Computed values

When cubic C1 Co3 In1 (Pm-3m) is calculated with HSE06, the computed bandgap is 0.00 eV. When cubic S8 Y7 (Fm-3m) is calculated with r2SCAN, the reflectance at 450 nm is 3 %, the reflectance at 550 nm is 36 %, the reflectance at 633 nm is 69 % and the reflectance at 650 nm is 72 %. When triclinic C9H7FO (P-1) is calculated with HSE06, the computed minimum vertical gap between the valence and conduction bands is 4.29 eV and the computed E_gap with SO coupling is 4.28 eV. Experimentally, unstrained Te1 Zn1 (zinc blende, F-43m) has a highest zone-centre phonon of 177 cm⁻¹ (single crystal, 300 K, off-resonance Raman). We ran WC on hexagonal Te1 Zn1 (P6422) (+2.25% strain along the [0001] axis, no transverse cell relaxation) (remark: without LO-TO splitting) and found that its highest Γ-point phonon frequency is 189 cm^-1. When CsLiPbCl6 (P312) is calculated with r2SCAN+rVV10, the energy above the ground-state hull is 66 meV/atom, the E_coh per atom is 3.00 eV per atom, the mass per unit volume is 3.20 g/cm3 and the ΔE_f with SOC is -1.493 eV per atom. We ran r2SCAN on tetragonal Au1 Pd15 Ti4 (P4/mmm) and found that its density of states at the Fermi energy including spin-orbit interaction is 0.29 per eV per atom. When La6FeBr10 (P41) is calculated with r2SCAN+rVV10, the hole effective mass in the ab plane is 17 m₀ and the m*_h,∥c is 8.8 m₀. When rhombohedral Fe1 Sb3 Se1 Te3 Y8 (R-3m) is calculated with SevenNet-l3i5 (machine-learned potential), the mean atomic volume is 29.3 Å³ per atom. When triclinic Ca(H2PO4)2·H2O (P-1) is calculated with r2SCAN+rVV10, the vibrational Helmholtz free energy at 50 K is 162 meV/atom, the vibrational Helmholtz free energy at 100 K is 161 meV/atom, the vibrational Helmholtz free energy at 200 K is 154 meV/atom, the vibrational Helmholtz free energy at 298 K is 143 meV/atom, the vibrational Helmholtz free energy at 600 K is 83 meV/atom and the vibrational Helmholtz free energy at 1000 K is -40 meV/atom. When SrIr2GeAs (I4mm) is calculated with r2SCAN, the Fermi-level DOS projected onto Sr 4d orbitals (per eV per Sr atom) is 0.39, the Fermi-level DOS projected onto Ir 5d orbitals (per eV per Ir atom) is 0.28, the Fermi-level DOS projected onto Ge 4s orbitals (per eV per Ge atom) is 0.030, the Fermi-level DOS projected onto Ge 4p orbitals (per eV per Ge atom) is 0.27, the Fermi-level DOS projected onto As 4s orbitals (per eV per As atom) is 0.033 and the Fermi-level DOS projected onto As 4p orbitals (per eV per As atom) is 0.22. When monoclinic K2 S4 U1 Y1 (P2/m) is calculated with r2SCAN+rVV10, the worst-axis resistivity scaling figure of merit ρ_0 × λ is 403 ×10⁻¹⁶ Ω m² and the spin polarization of the current is 100 %. When Sc substituting for Ta in TaNb2W5 (I4/mmm) (1 in 4) is calculated with HSE06, the average DOS within approximately ±0.4 eV of the Fermi level is 0.533 states/eV per atom. When Ra2PtCmO6 (Fm-3m) is calculated with HSE06, the computed E_g (one spin channel) is 4.16 eV. When trigonal Ag1 Cs1 F6 Pd1 (P312) is calculated with r2SCAN, the in-plane (ab) electron effective mass is 7.6 m₀ and the c-axis electron effective mass is 18 m₀. When monoclinic Nb1 P2 (C2/m) is calculated with r2SCAN, the magnetic moment is 0.00 μB/atom. When CaNd2Po4 (P2/m) is calculated with r2SCAN+rVV10, the valence-band separation E_v1 − E_v2 is 0.00 eV. We ran r2SCAN on tetragonal Li1 Pt6 W1 (P4/mmm) and found that its ε_1 at 633 nm is 6.1 and its ε″(633 nm) is 39. We ran r2SCAN on tetragonal Al2 Cu4 Mg1 Sc1 (P4/mmm) and found that its main component V_zz of the EFG tensor at Sc is -0.43 ×10²¹ V/m², its electric field gradient asymmetry η at the scandium nucleus is 0.00, its magnitude of the Sc quadrupole coupling constant is 2.26 MHz, its highest pure quadrupole resonance frequency of scandium is 0.485 MHz, its main component V_zz of the EFG tensor at Mg is 0.23 ×10²¹ V/m² and its electric field gradient asymmetry η at the magnesium nucleus is 0.00. We ran HISS on YNiAuZn (R3m) and found that its C13 is 64.90 GPa, its C33 is 114.1 GPa, its C44 is 31.72 GPa, its Poisson's ratio from the Hill-averaged bulk and shear moduli is 0.341, its longitudinal acoustic velocity (polycrystalline average) is 3.841 km s⁻¹ and its transverse acoustic velocity v_T in polycrystalline form is 1.885 km s⁻¹. When triclinic Lu4 O12 Zr3 (P-1) is calculated with r2SCAN, the rigidity modulus is 81.7 GPa, the Young's modulus is 212 GPa, the Poisson ratio (ν) is 0.30, the mass per unit volume is 8.00 g/cm3, the inverse volume compressibility is 174 GPa and the universal elastic anisotropy (A_U) is 0.43. We ran HSE12 on Al5PAsSb3 (Imm2) and found that its computed lowest direct band-gap energy E_dir is 1.785 eV. When orthorhombic Au5 V1 (Cmmm) is calculated with r2SCAN, the Bader partial charge averaged over V sites is 1.27 e and the Bader partial charge averaged over Au sites is -0.25 e. Experiment gives Si2ON2 (Cmc21) a volume of 11.70 Å³/atom (diffraction). We ran HSE06 on sinoite (Si2ON2) and found that its mean atomic volume is 11.9 Å³ per atom. We ran PET-MAD-S 1.6 (machine-learned potential) on trigonal Pb1 Si1 Sn2 (P3m1) (3 GPa) and found that its lowest zone-centre optic mode frequency (negative when imaginary) is 18.70 cm^-1. When tetragonal As4 In2 Mg1 Sn1 (I-42m) is calculated with PBE0+SOC, the C33 is 80.16 GPa, the C44 is 37.47 GPa, the Poisson's ratio from the Hill-averaged bulk and shear moduli is 0.288, the longitudinal acoustic velocity (polycrystalline average) is 4.336 km s⁻¹, the transverse acoustic velocity v_T in polycrystalline form is 2.364 km s⁻¹ and the Debye characteristic temperature from elastic data is 258.6 K. We ran PBEsol+DMFT on hexagonal Co3 Rh1 (P-6m2) (in the unit cell of FeCo3) and found that its long-time d-shell moment in the paramagnet (maximum over sites) is 0.655 μB, its largest unscreened (instantaneous) d-shell local moment is 1.591 μB and its effective mass enhancement is 1.870. When orthorhombic Ag1 Ga2 In5 (Cmcm) is calculated with r2SCAN, the reflectance at 450 nm is 86 %, the reflectance at 550 nm is 87 %, the reflectance at 633 nm is 87 % and the reflectance at 650 nm is 87 %. We ran r2SCAN with HSE06 band edges on a Ca-for-La substitution in monoclinic La1 Mg1 O6 Sr1 Ta1 (Pc) and found that its unpaired electron count at charge +1 is 0.00, its unpaired electron count at charge 0 is 1 and its unpaired electron count at charge -1 is 0.00. We ran HSE06 on Pu3Cl7F (Cm) and found that its computed bandgap is 0.14 eV. When Mg8Ni2In (C2/m) is calculated with r2SCAN, the magnitude of the In quadrupole coupling constant is 136 MHz and the highest pure quadrupole resonance frequency of indium is 21.1 MHz. We ran r2SCAN + spin-orbit coupling on free carriers (electrons) in tetragonal KSrAsO4·8H2O (I41md) and found that its 300 K Seebeck coefficient when doped to 1e+18 carriers per cubic centimeter is -415 μV K⁻¹, its 300 K Seebeck coefficient when doped to 1e+19 carriers per cubic centimeter is -223 μV K⁻¹ and its 300 K Seebeck coefficient when doped to 1e+20 carriers per cubic centimeter is -74 μV K⁻¹. We ran r2SCAN+rVV10 on Ba3Si2As4 (C2/c) (at 300 K) and found that its a-axis phonon thermal conductivity κ_ph is 1.4 W m-1 K-1, its κ_L along b is 1.3 W m-1 K-1 and its κ_lat (c axis) is 1.3 W m-1 K-1.